Simulation summary

Within WC, Ir2CaSiGe (I4mm) is found to have an average DOS within approximately ±0.2 eV of the Fermi level of 0.275 states/eV per atom.
ZrHf3Mg3(0001) surface (P6_3/m) (4.9 Å film) was studied in N12, where its average DOS within approximately ±0.2 eV of the Fermi level equals 1.150 states/eV per atom.
Within DFT-PBEsol, Ti2InC (R-3m) is found to have an average DOS within approximately ±0.2 eV of the Fermi level of 0.349 states/eV per atom and an average band velocity magnitude at EF of 4.181 10⁵ m/s.
GdMg3 (Fm-3m) was studied in PBEsol+U (remark: not the ground state), where its average DOS within approximately ±0.2 eV of the Fermi level equals 0.436 states/eV per atom, its average band velocity magnitude at EF equals 6.192 10⁵ m/s, its spin polarization ratio near the Fermi energy equals 19.57 % and its maximum local spin moment equals 7.000 μB.
Within optB88-vdW, Heusler SnCuNi2 is found to have an average DOS within approximately ±0.2 eV of the Fermi level of 0.571 states/eV per atom and an average band velocity magnitude at EF of 5.953 10⁵ m/s.
Nb3ZrC4 (Cmmm) was studied in HSE03, where its average DOS within approximately ±0.2 eV of the Fermi level equals 0.296 states/eV per atom.
AlNi3 (Cmmm) was studied in DFT-PBEsol, where its average DOS within approximately ±0.2 eV of the Fermi level equals 0.928 states/eV per atom, its isotropic shear modulus μ (Hill approximation) equals 76.43 GPa, its E_VRH equals 203.6 GPa, its E − E(Pm-3m) equals 73.46 meV atom⁻¹, its ν_VRH equals 0.332 and its polycrystalline longitudinal sound velocity equals 6.280 km/s. Measurements on AlNi3 (L1_2, Pm-3m) find a shear modulus of 77.3 GPa. Measurements on AlNi3 (cubic L12, Pm-3m) find a Poisson's ratio of 0.305 (ceramic, 300 K). Measurements on AlNi3 (γ', Pm-3m) find a Young's modulus of 201 GPa (polycrystalline average).
Within MS-PBEl, MgZr2N (R-3m) is found to have an average DOS within approximately ±0.2 eV of the Fermi level of 0.693 states/eV per atom and an average band velocity magnitude at EF of 3.157 10⁵ m/s.
Within TM, CuAuBa2 (R3m) (-1.2% uniaxial strain along [1-100]) is found to have an average DOS within approximately ±0.2 eV of the Fermi level of 0.708 states/eV per atom and an average band velocity magnitude at EF of 3.354 10⁵ m/s.
Within DFT-PBEsol, SnGaYSi (P4/mmm) (+1% biaxial strain in the (110) plane) (remark: doubtful) is found to have an average DOS within approximately ±0.2 eV of the Fermi level of 0.408 states/eV per atom.
rocksalt HgSe (Fm-3m) (at 3 GPa) was studied in optB88-vdW, where its average DOS within approximately ±0.2 eV of the Fermi level equals 0.537 states/eV per atom and its average band velocity magnitude at EF equals 6.625 10⁵ m/s.
Within DFT (LDA), TiTa2Si2 (P4/mbm) is found to have an average DOS within approximately ±0.2 eV of the Fermi level of 0.281 states/eV per atom.
Pd6Zn2B (Fm-3m) was studied in DFT-PBEsol, where its average DOS within approximately ±0.2 eV of the Fermi level equals 0.535 states/eV per atom, its isotropic shear modulus μ (Hill approximation) equals 52.33 GPa, its E_VRH equals 143.2 GPa, its elastic modulus C11 equals 229.5 GPa, its elastic modulus C12 equals 156.9 GPa and its elastic modulus C44 equals 66.90 GPa.
Z-phase CrNbN (+2% uniaxial strain along [001]) was studied in optB88-vdW, where its average DOS within approximately ±0.2 eV of the Fermi level equals 0.396 states/eV per atom, its E_strain equals 5.694 meV atom⁻¹ and its axial stress under uniaxial loading (tensile positive) equals 7.853 GPa.
Within DFT-PBEsol, MgRh6Pt (C2/m) (remark: doubtful: the average over energy may be far from the value at the Fermi level itself, and can even change the other way) is found to have an average DOS within approximately ±0.2 eV of the Fermi level of 1.193 states/eV per atom.
C15 Al2Ca (Fd-3m) was studied in MS-PBEl, where its average DOS within approximately ±0.2 eV of the Fermi level equals 0.456 states/eV per atom.
InCa2 (Cmcm) (at 1.5 GPa) was studied in TASK (remark: doubtful), where its average DOS within approximately ±0.2 eV of the Fermi level equals 0.540 states/eV per atom.
Within DFT-HSE06, Cr2Nb2Ti3 (C2/m) (on the lattice of Ti3Nb2Mo2) is found to have an average DOS within approximately ±0.2 eV of the Fermi level of 0.858 states/eV per atom.
GaFeLa2C (P4/mmm) was studied in r2SCAN+rVV10, where its average DOS within approximately ±0.2 eV of the Fermi level equals 0.764 states/eV per atom, its spin polarization ratio near the Fermi energy equals -17.88 % and its maximum local spin moment equals 1.795 μB.
Within DFT-HSE06, AlAu3Pd4 (I4/mmm) (on the lattice of Pd4Zn3Al) is found to have an average DOS within approximately ±0.2 eV of the Fermi level of 0.180 states/eV per atom.
Mn2As (P4/nmm) (+3% uniaxial strain along [100], other dimensions held) was studied in DFT-HSE06, where its average DOS within approximately ±0.2 eV of the Fermi level equals 0.187 states/eV per atom, its spin polarization ratio near the Fermi energy equals -15.75 %, its maximum local spin moment equals 4.466 μB, its E_strain equals 6.206 meV atom⁻¹ and its axial stress under uniaxial loading (tensile positive) equals 3.575 GPa. Measurements on unstrained Mn2As (P4/nmm) find an ordered moment of 3.5 μB (for Mn, neutron powder diffraction).
Pt3Cr (I4/mmm) (on the lattice of CrAu3) was studied in DFT-r2SCAN, where its average DOS within approximately ±0.2 eV of the Fermi level equals 1.522 states/eV per atom, its spin polarization ratio near the Fermi energy equals 50.72 % and its maximum local spin moment equals 3.578 μB. Measurements on unstrained Pt3Cr (Pm-3m) find an ordered moment of 2.88 μB (for Cr, polarized neutron diffraction).
Within DFT (LDA), the (100) surface of ScZr2Zn5 (I4/mmm) (11.1 Å film) is found to have an average DOS within approximately ±0.2 eV of the Fermi level of 0.756 states/eV per atom.
AlW2Ti3 (P4/mmm) was studied in DFT-r2SCAN, where its average DOS within approximately ±0.2 eV of the Fermi level equals 0.874 states/eV per atom, its intraband plasma frequency ωp (isotropic average) equals 5.078 eV, its free-carrier plasma energy in the ab plane equals 6.009 eV, its Drude plasma energy ħω_p along the c axis equals 2.266 eV, its direction-averaged ρλ equals 8.529 10⁻¹⁶ Ω m² and its resistivity–mean free path product in the basal plane equals 6.100 10⁻¹⁶ Ω m².
Within DFT-HSE06, the (100) surface of TaNb6Ru7 (C2/m) (9.2 Å film) is found to have an average DOS within approximately ±0.2 eV of the Fermi level of 0.472 states/eV per atom.
SnZrHfSe6 (P3m1) was studied in optB88-vdW, where its average DOS within approximately ±0.2 eV of the Fermi level equals 0.392 states/eV per atom.
Within HSE12s, Pd3PtMg2 (Cmmm) (+2.25% biaxial strain in the (001) plane) is found to have an average DOS within approximately ±0.2 eV of the Fermi level of 0.255 states/eV per atom, an E_strain of 2.736 meV atom⁻¹ and an average in-plane normal stress (+ tensile, − compressive) of 1.476 GPa.
Within DFT-HSE06, InMn4Zr (F-43m) (spins tetrahedral) is found to have an average DOS within approximately ±0.2 eV of the Fermi level of 0.504 states/eV per atom and a maximum local spin moment of 3.122 μB.
Within HLE17, Pt5Cu (P4/mmm) is found to have an average DOS within approximately ±0.2 eV of the Fermi level of 1.459 states/eV per atom.
Pt2TiTa (P4/mmm) (on the lattice of TaTiRu2) was studied in TM, where its average DOS within approximately ±0.2 eV of the Fermi level equals 1.239 states/eV per atom and its average band velocity magnitude at EF equals 4.203 10⁵ m/s.
Co2Pt3Mo3 (Pmm2) (+1.5% shear strain between [001] and [100]) was studied in DFT-PBEsol, where its average DOS within approximately ±0.2 eV of the Fermi level equals 0.986 states/eV per atom, its spin polarization ratio near the Fermi energy equals -20.18 %, its maximum local spin moment equals 1.399 μB, its E_strain equals 1.101 meV atom⁻¹ and its shear component of the stress tensor equals 1.685 GPa.
Cu2Pd6B (Fm-3m) (+1% biaxial strain in the (001) plane) was studied in DFT-PBEsol, where its average DOS within approximately ±0.2 eV of the Fermi level equals 0.643 states/eV per atom and its average in-plane normal stress (+ tensile, − compressive) equals 1.401 GPa.